DFT results

compound & symmetry & system & theory & bulk modulus [GPa] & measured \\
\hline
LiN3 & C2/m, monoclinic & - & LDA, Reuss's bound, as under hydrostatic pressure & 44 & bulk modulus = 19.1 GPa (equation of state) \\
thortveitite-type Ca2As2O7 & C2/m, monoclinic & - & r²SCAN & 88 & - \\
C15H12BrFN2O4 & P1, triclinic & - & r2SCAN+rVV10 & 13 & - \\
Sc5MgZn4 & P4/mmm, tetragonal & - & r²SCAN & 72 & - \\
C24H21F2NO3 & P1 & - & r2SCAN+rVV10 & 14 & - \\
WPt5 & P4/mmm, tetragonal & at the lattice parameters of CrPt5 & GGA-PBEsol & 375 & - \\
BaSrRu2Si2 & P4mm, tetragonal & - & r2SCAN+rVV10 & 27 & - \\
ZrTiNi2Cu2Al2 & P-4m2, tetragonal & - & r²SCAN & 158 & - \\
Mo2W5 & R-3m, rhombohedral & - & EAM (force field) & 294 & - \\
Mg8V5O16 & P1, triclinic & - & r2SCAN+U & 166 & - \\
BaGa2Se4 & Cccm & - & r2SCAN+rVV10 & 32 & - \\
InGa4AsSb4 & R3m, rhombohedral & - & PET-OMat-S (machine-learned potential) & 44 & - \\
Zr6Cu16Al7 & Fm-3m, cubic & - & r²SCAN & 143 & - \\
NiRhSn4 & I422 & - & r²SCAN & 111 & - \\
FePt3 & P63/mmc, hexagonal & - & r²SCAN & 244 & - \\
InGaAl2Sb3As & Cm, monoclinic & - & PET-OMat-S (machine-learned potential) & 48 & - \\
Ca2AgZnN & P21/m, monoclinic & - & r²SCAN & 52 & - \\
LaGd2CuO6 & P-1, triclinic & - & r2SCAN+U & 115 & - \\
La3Ga4Al7 & C2/m, monoclinic & - & r²SCAN & 74 & - \\
Y2TiInN & P4/mmm, tetragonal & - & GGA-PBEsol & 105 & - \\
CdPb4Se5 & I4/mmm, tetragonal & - & r²SCAN & 47 & - \\
NaNd3GeS7 & P63, hexagonal & - & r²SCAN & 67 & - \\
In2Se & P21/m, monoclinic & - & r²SCAN & 38 & - \\
CuInSeS & Pm, monoclinic & superlattice with a 2 + 2 repeat & GGA-PBEsol & 69 & - \\